First-principles data

When Ge₃TeSe₈ (space group R3̄m) is calculated with r2SCAN+rVV10, the calculated Eg is 0.00 eV.

We ran r²SCAN on an electron trapped by its own lattice distortion in silver cadmium phosphide (Ag₂Cd₃P₁₀) (space group R3m) (remark: no self-trapped carrier was found) and found that its self-trapping energy is 0.00 eV.

When neutral V_Pt (site 2 of 4) in intermetallic Ta₂Pt₉Al (space group P4/mmm) (24-atom host supercell, chemical potentials taken from the elemental phases) is calculated with PET-OMAD-S (machine-learned potential), the formation energy is 2.00 eV.

We ran a learned potential, on a structure that the potential relaxed and DFT didn't on lanthanum gallium phosphide (La₄Ga₂P) (space group I4̄2d) and found that its volume of the MLFF-optimized structure without DFT optimization is 28.03 Å^3/atom, its E_f (MLIP energy and geometry, not DFT-relaxed) is -0.812 eV per atom and its energy relative to competing phases from a machine-learning potential, on a geometry optimized with the potential but not with DFT is 71 meV per atom.

We ran r²SCAN on intermetallic SrCu₂Ga (space group R3̄m) and found that its average volume per atom is 20.7 Å^3/atom. Measurements on it find a volume of 20.96 Å³/atom (diffraction).

We ran CAM-B3LYP on B₂NAs (space group P4̄m2) (uniaxial strain ε = +0.8% along [001]) and found that its calculated Eg is 3.89 eV.

When cesium potassium uranium oxide (Cs₂KU₂O₇) (space group Cmcm) is calculated with r2SCAN+U, the DOS effective mass md* of the conduction band is 33 m_0, the electron effective density of states (Nc) at 300 K is 4.7e+21 cm⁻³, the ΔE to next CB (same spin) is 0.00 eV, the spin splitting between the conduction band edges is 0.04 eV, the effective hole mass for density of states calculations is 30 m_0 and the hole effective density of states (Nv) at 300 K is 4.2e+21 cm⁻³.

When La2SeSAt2 (space group Cm) is calculated with HSE06+D3(BJ), the enthalpy of mixing ΔH_mix from the R3̄m end members LaSAt and LaSeAt is 12.63 meV per atom.

We ran r2SCAN+U on MnTiGeO6 (space group P42nm) and found that its magnitude of CQ(Ti) is 14.6 MHz, its frequency of the uppermost Ti NQR line is 2.97 MHz, its Vzz(Ge) is 3.00 ×10²¹ V/m², its EFG asymmetry parameter η at the Ge site is 0.97, its magnitude of CQ(Ge) is 14.2 MHz and its frequency of the uppermost Ge NQR line is 2.18 MHz.

When silver hexachlororhenate (space group R3̄) is calculated with r2SCAN+rVV10, the Curie–Weiss θ is -123 K.

We ran r²SCAN on MgZrAu4 (space group C2/m) and found that its Zr-4d N(EF) per eV per Zr atom is 0.81 and its Au-5d N(EF) per eV per Au atom is 0.049.

We ran GGA-PBEsol on ZnGa4P4S (space group R3m) and found that its bulk modulus B0 is 83 GPa.